Calculated properties

compound & symmetry & system & functional & remark & result & observed \\
\hline
Ge2Te3Br4 & P-3m1 & - & r2SCAN & - & electron DOS mass 0.37 m_e; minimum directional electron effective mass 0.27 m_e; maximum directional electron effective mass 1.14 m_e; vertical energy gap from the conduction band edge to the next band up 0.21 eV; density of states effective mass of holes mdh 4.02 m_e; lowest hole effective mass in any crystal direction 0.47 m_e & - \\
Ba2CuPdO4 & P21/m & - & r2SCAN & - & maximum magnetic moment on an individual atom 0.48 Bohr magnetons; volume magnetization μ0M 0.00 T; E(lowest non-FM order) − E(FM) -74 meV per magnetic atom & - \\
HfSiC2 & R3m & -2% [0001] uniaxial strain & rSCAN & doubtful & hole effective mass (harmonic mean over directions) 1.393 m_e & - \\
rock-salt scandium monoarsenide & Fm-3m & (001) biaxial strain, ε = -2% & PBEsol & - & ρλ along the c-axis 36.65 10⁻¹⁶ Ω m²; strain-induced change in total energy 12.61 meV per atom; average of the two in-plane principal stresses (tension taken as positive) -5.349 GPa & - \\
InAl3As4 & P-43m & - & rSCAN & - & calculated E_gap 1.86 eV & - \\
LiTaOF4 & I-4 & - & r2SCAN & - & net spin moment 0.00 μB/atom & - \\
Cs2NaAl3F12 & R-3m & - & r2SCAN0 & - & calculated E_gap 10.90 eV & - \\
Hf2MgB6 & R-3m & - & PBEsol & - & volumetric mass density 8.493 g/cm^3; mean nearest-neighbour (NN) spacing 2.023 Å; lattice parameter a 5.389 Å; c-axis length 10.40 Å; average distance d_avg from Mg to the 12 nearest atoms 2.498 Å; average distance d_avg from Hf to the 12 nearest atoms 2.496 Å & - \\
TiNbCN & I-4m2 & - & PBE & doubtful: it includes the strain energy of another functional's geometry & formation energy per atom -1.10 eV per atom & - \\
KTiS2 & P-3m1 & - & LDA (VWN) & - & DOS near EF (about ±0.2 eV) 0.663 states/eV per atom; Fermi velocity averaged over the Fermi surface 2.842 10⁵ m/s & - \\
calcium metagermanate & R-3c & - & r2SCAN & - & net spin moment 0.00 μB/atom & - \\
Ti7Fe9Si2 & R-3m & - & PBE & - & volumetric mass density 6.32 g/cm^3; E_hull (compound itself excluded from the hull) 90 meV per atom; cohesive energy Ec 5.47 eV per atom; N(EF) 0.60 per eV per atom & - \\
NpAsTe & P21/m & - & r2SCAN & - & volumetric mass density 9.11 g/cm^3; E_hull (compound itself excluded from the hull) -38 meV per atom; cohesive energy Ec 4.34 eV per atom; N(EF) 0.23 per eV per atom & - \\
Si: silicon with 1 Li and 1 H added, and 1 Si removed, in charge state −2, structure 64b2a2 & - & - & PBEsol & - & energy relative to the starting structure -0.72 eV & - \\
HfRh & Cmcm & - & PBE & - & volumetric mass density 13.05 g/cm^3; E_hull (compound itself excluded from the hull) 38 meV per atom; cohesive energy Ec 6.91 eV per atom; N(EF) 0.59 per eV per atom & - \\
GdNiSb & P63/mmc & - & r2SCAN & - & formation energy per atom -0.88 eV per atom & - \\
Lu2ZrH2O4 & I4/mmm & - & r2SCAN & - & net spin moment 0.00 μB/atom & - \\
rock-salt sodium bromide & Fm-3m & - & PBE & - & modulus of rigidity (Hill average) 11.24 GPa; Young's modulus E in the Hill approximation 28.25 GPa; C11 38.42 GPa; C12 9.87 GPa; C44 9.57 GPa & shear modulus = 11.6 GPa, Young's modulus = 28 GPa (cubic, 293 K, polycrystal average from single-crystal data), C11 = 39.7 GPa (cubic, single crystal, 300 K), C12 = 10.01 GPa (300 K), C44 = 9.96 GPa (cubic, single crystal, 298 K) \\
TaNbS6 & P-1 & - & r2SCAN+rVV10 & - & electron DOS mass 1.15 m_e; minimum directional electron effective mass 0.28 m_e; maximum directional electron effective mass 3.06 m_e; vertical energy gap from the conduction band edge to the next band up 0.25 eV; density of states effective mass of holes mdh 5.35 m_e; lowest hole effective mass in any crystal direction 1.18 m_e & - \\
zinc monoselenide & - & - & PBEsol & - & orientation-averaged phonon thermal conductivity at 300 K 19.15 W m-1 K-1; isotopically pure lattice thermal conductivity κ_pure at 300 K, averaged over x, y and z 20.15 W m-1 K-1 & thermal conductivity = 0.19 W/(cm K) (300 K, lattice part) \\
BaPb2S3 & Immm & - & G₀W₀@r2SCAN (with r2SCAN's spin-orbit coupling added) & - & calculated minimum direct band gap (G0W0+SOC) 1.81 eV; calculated G0W0+SOC direct–fundamental gap difference 0.03 eV & - \\
AgZnP & F-43m & - & PET-MAD-S 1.6 (machine-learned potential) & - & C11 109.1 GPa; C12 70.08 GPa; C44 -2.70 GPa & - \\
gallium orthotantalate & I41md & - & HSE06 & - & calculated direct band gap 4.05 eV & - \\
BiHg2F5 & Pmc21 & - & r2SCAN & - & cell volume per atom 18.7 A^3/atom & - \\
K2S & Fm-3m & at 3 GPa & PBEsol & - & lattice parameter a 7.041 Å; volumetric mass density 2.098 g/cm^3; mean nearest-neighbour (NN) spacing 3.049 Å; shortest K–neighbor distance in the first coordination shell 3.049 Å; longest K–neighbour distance in the first coordination sphere 3.049 Å; relative volume change -10.68 % & K2S (cubic, Fm-3m) at ambient pressure: density = 1.81 g/cm³ (298 K); K2S (fluorite, Fm-3m) at ambient pressure: a = 7.39 Å (X-ray diffraction) \\
W4Se7Te & P3m1 & +3% equibiaxial strain in (0001), other strain components zero & optB88-vdW & - & calculated minimum direct band gap 0.787 eV & - \\
indium monoarsenide(110) surface & - & - & PBE & - & surface energy per unit area 0.45 J/m^2 & surface energy = 0.43 J/m² (single crystal, (110) face, indentation) \\
Y3Ni7B2 & R-3m & - & r2SCAN & - & formation energy per atom -0.47 eV per atom & - \\
full-Heusler Ni2MnAl & - & - & r2SCAN & - & volumetric mass density 6.91 g/cm^3; E_hull (compound itself excluded from the hull) -14 meV per atom; cohesive energy Ec 4.53 eV per atom; N(EF) 0.77 per eV per atom & - \\
Si2P2S & Cmc21 & - & HSEsol & - & calculated E_gap 2.19 eV & - \\
Li7P5 & I-42m & - & LAK & - & formation energy per atom -0.64 eV per atom & - \\
SiGe & Pmma & applied [010]–[100] shear of +3.6% & PBEsol & doubtful: the gap is so narrow that the bands may be crossed or inverted & calculated E_gap 0.11 eV & Si0.5Ge0.5 (alloy, amorphous): optical gap = 1.45 eV (film, hydrogenated a-Si,Ge:H, about 50 at.% Ge, glow discharge, Tauc plot) \\